Computed values

M06-SX gives K2NiF4-type Ca2SiO4 (space group I4/mmm) a volume of 10.7 Å³ per atom. In experiments on Ca2SiO4 (P21/c), the volume is 12.32 Å³/atom (diffraction).